{"formula": "Y5Si2As2", "sg": "Cmce, #64", "xc": "r²SCAN", "average Bader volume of Y [Å^3]": 16.7, "average Bader volume of Si [Å^3]": 30.1, "average Bader volume of As [Å^3]": 34.3}
{"formula": "LiF", "sg": "Fm-3m", "case": "+1.6% biaxial strain in the (110) plane, other dimensions held", "xc": "r²SCAN", "strain energy [meV/atom]": 1.800, "mean in-plane stress (negative in compression) [GPa]": 3.133}
{"formula": "InAs0.0625P0.9375/InAs0.1875P0.8125 interface on a (001) InP substrate", "xc": "HSE06+SOC", "CBO (InAs0.1875P0.8125 − InAs0.0625P0.9375) [eV]": -0.059, "VBO (InAs0.0625P0.9375 − InAs0.1875P0.8125) [eV]": -0.084, "theoretical energy gap of InAs0.0625P0.9375 [eV]": 1.309, "theoretical energy gap of InAs0.1875P0.8125 [eV]": 1.166}
{"formula": "C11H11F3N2O3S", "sg": "P-1, #2", "xc": "r²SCAN+rVV10", "energy above the convex hull [meV/atom]": 301, "cohesive energy [eV atom⁻¹]": 4.77, "density ρ [g cm⁻³]": 1.64}
{"formula": "zinc selenide", "sg": "F-43m, #216", "case": "interstitial chlorine (Cl(i)) diffusion, zinc-blende, charge state -1", "xc": "HSE", "migration barrier for 3D diffusion [eV]": 0.86}
{"formula": "Ni2CuAl", "sg": "I4/mmm", "xc": "MACE-MPA-0 (machine-learned potential)", "Debye characteristic temperature from elastic data [K]": 453.3}
{"formula": "KBiP2S6", "sg": "P21, #4", "xc": "r²SCAN", "electron band mass [m_e]": 5.00}
{"formula": "Y4Zr3O12", "sg": "P-1, #2", "case": "mobile electrons", "xc": "HSE06+SOC", "thermopower S with 1e+18 carriers/cm³ at room temperature [μV/K]": -581, "thermopower S with 1e+19 carriers/cm³ at room temperature [μV/K]": -384, "thermopower S with 1e+20 carriers/cm³ at room temperature [μV/K]": -198, "thermopower S with 1e+21 carriers/cm³ at room temperature [μV/K]": -70}
{"formula": "Ca12Al14O33", "sg": "I-4", "xc": "r²SCAN", "average volume per atom [Å^3/atom]": 14.5}
{"formula": "cristobalite-like GeSe2", "sg": "I-42d", "xc": "r²SCAN+rVV10", "direction-averaged coefficient of linear thermal expansion (CLTE) at room temperature [ppm/°C]": 11.6, "mean αL (300–1000 K) [ppm/°C]": 11.9, "mean linear CTE at room temperature (full QHA) [ppm/°C]": 12.3, "thermodynamic Gruneisen parameter (300 K)": 0.49, "isochoric temperature derivative of pressure at room temperature [MPa/K]": 0.70, "relative volume increase due to zero-point motion [% of volume]": 0.29, "experiment": "GeSe2 (amorphous): linear thermal expansion coefficient 15.7 10⁻⁶/K"}
{"formula": "Ho2Si2O7", "sg": "P-1, #2", "xc": "r²SCAN", "average volume per atom [Å^3/atom]": 11.8, "experiment": "volume 11.91 Å³/atom (diffraction)"}
{"formula": "Zr2CN", "sg": "P4/mmm, #123", "xc": "r²SCAN", "incompressibility [GPa]": 249}
{"formula": "Au4Zn3", "sg": "I4/mmm, #139", "xc": "r²SCAN", "R at λ = 450 nm [%]": 68, "R at λ = 550 nm [%]": 77, "R at λ = 633 nm [%]": 85, "R at λ = 650 nm [%]": 86}
{"formula": "AgBiO(SeO4)", "sg": "C2/c, #15", "xc": "r²SCAN", "EFG tensor eigenvalue Vzz for Ag [×10²¹ V/m²]": -15.0, "electric field gradient asymmetry η at the silver nucleus": 0.42, "EFG tensor eigenvalue Vzz for Bi [×10²¹ V/m²]": -77.9, "electric field gradient asymmetry η at the bismuth nucleus": 0.09, "unsigned quadrupole coupling constant (QCC) of Bi [MHz]": 795, "highest-frequency Bi NQR line [MHz]": 132}
{"formula": "CaAl9Bi2Sb7Te", "sg": "R3m, #160", "xc": "HSE", "theoretical electronic band gap [eV]": 1.28}
{"formula": "MoRuIrB6", "sg": "Ama2, #40", "xc": "r²SCAN", "theoretical electronic band gap [eV]": 0.00}
{"formula": "high-pressure clinoenstatite (MgSiO3)", "sg": "C2/c", "case": "interstitial Si", "xc": "HSE", "charge-state transition level (3+/4+) referenced to the VBM [eV]": 2.40, "charge-state transition level (3+/4+) under the CBM [eV]": 4.24, "charge-state transition level (2+/3+) referenced to the VBM [eV]": 3.33, "charge-state transition level (2+/3+) under the CBM [eV]": 3.31, "charge-state transition level (0/2+) referenced to the VBM [eV]": 4.31, "charge-state transition level (0/2+) under the CBM [eV]": 2.33}
{"formula": "body-centered cubic Ta(110)/half-Heusler YNiSb(110) contact", "xc": "r²SCAN+rVV10 with HSE06 band edges", "remark": "this method failed a lab check: a barrier's change between two metals on one substrate", "n-type SBH [eV]": 0.00, "p-type SBH [eV]": 0.41}
{"formula": "La5Pd2Al3", "sg": "Cmcm, #63", "xc": "r²SCAN", "ħω_p [eV]": 1.73, "rms band velocity at the Fermi level [×10⁵ m/s]": 2.02, "ρ0λ product [×10⁻¹⁶ Ω m²]": 35.9, "min. plasma freq. [eV]": 1.57, "largest principal plasma frequency [eV]": 1.90, "electrical resistivity times electron mean free path (ρ·λ) for transport along the best axis [×10⁻¹⁶ Ω m²]": 30.9}
{"formula": "Sr3Th2PaP6", "sg": "C2/m", "xc": "r²SCAN+rVV10", "average volume per atom [Å^3/atom]": 26.6}
{"formula": "AlRe electrode on amorphous SiO2", "xc": "r²SCAN with HSE06 band edges", "remark": "a learned potential made the glass; doubtful", "p-type SBH [eV]": 5.478}
{"formula": "BaAg2", "sg": "Imma, #74", "case": "lattice parameters set to BaZn2 values", "xc": "HSE", "density of states N(E) averaged over approximately EF ± 0.4 eV [states/eV per atom]": 0.400, "isotropic shear modulus μ (Hill approximation) [GPa]": 16.36, "aggregate Young's modulus Y (VRH) [GPa]": 43.72, "Voigt-Reuss-Hill Poisson ratio ν_VRH": 0.336, "polycrystalline P-wave velocity [km/s]": 3.025, "isotropic aggregate VS [km/s]": 1.504}
{"formula": "cation-ordered rock salt lithium orthoniobate", "case": "chlorine replacing oxygen, at (x, y, z) = (0.12, 0.12, 0.64), Wyckoff 24g", "xc": "HSE", "photoluminescence linewidth at room temperature for recombination of a valence-band hole with the defect in charge state 0 [eV]": 0.74}
{"formula": "Ag2Au8Ge", "sg": "P4/mmm, #123", "xc": "r²SCAN", "absorptive part ε2 of the interband dielectric function averaged from 800 to 2500 nm": 32}
{"formula": "Ba2Au4SnSb3", "sg": "P-4m2, #115", "xc": "r²SCAN+rVV10", "unscreened intraband plasma energy [eV]": 3.51, "minimum unscreened plasma energy over polarizations [eV]": 2.49, "lowest-energy plasmon [eV]": 11.44, "solar absorptance of an opaque sample [%]": 45, "visible light transmittance of a 10 nm film [%]": 28, "width of the hyperbolic frequency range [eV]": 0.00}
{"formula": "EuPtGe", "sg": "P213, #198", "xc": "r²SCAN", "wavelength of the reflectance dip [nm]": 700, "dip reflectance [%]": 47}
{"formula": "Sm2Pd2In", "sg": "P4/mbm, #127", "xc": "r²SCAN", "rigidity modulus [GPa]": 32.2, "modulus of elasticity [GPa]": 86.1, "transverse contraction ratio": 0.34, "density ρ [g cm⁻³]": 9.12, "bulk modulus B [GPa]": 87.9, "elastic anisotropy (universal index)": 0.52}
{"formula": "EuMgH4", "sg": "Cmc21, #36", "case": "neutral vacant magnesium site, magnesium-rich environment", "xc": "r²SCAN", "E_f (unrelaxed) [eV]": 2.45, "change in total magnetization [μ_B]": -2}
{"formula": "MnPdCu2", "sg": "P4/mmm, #123", "xc": "r²SCAN", "unsigned quadrupole coupling constant (QCC) of Pd [MHz]": 24.5, "highest-frequency Pd NQR line [MHz]": 7.34, "EFG tensor eigenvalue Vzz for Cu [×10²¹ V/m²]": 2.79, "electric field gradient asymmetry η at the copper nucleus": 0.39, "unsigned quadrupole coupling constant (QCC) of Cu [MHz]": 14.8, "highest-frequency Cu NQR line [MHz]": 7.61}
{"formula": "K2Mn3V2O8(CO3)", "sg": "P63/m, #176", "xc": "r²SCAN+U shifted to the HSE06 gap", "direct optical absorption onset E_onset at 1 μm⁻¹ [eV]": 3.35, "theoretical energy difference ΔE (absorption onset minus band gap) [eV]": 0.01, "direct optical absorption onset E_onset at 10 μm⁻¹ [eV]": 3.74, "α_direct at λ = 589 nm [per μm]": 0.00, "ideal solar cell efficiency η (thickness L = 0.5 μm, direct absorption) [%]": 2.0}
{"formula": "β-TeO3(11-20)/cubic SrZrO3(110) stack", "xc": "r²SCAN+rVV10", "work of interfacial separation [J/m^2]": 2.36, "shortest distance across the interface [angstrom]": 1.88, "interface dipole barrier [eV]": 3.30}
{"formula": "NbRh2Au", "sg": "Pmmn, #59", "xc": "r²SCAN", "worst-axis resistivity scaling figure of merit ρ0 × λ [×10⁻¹⁶ Ω m²]": 20.9}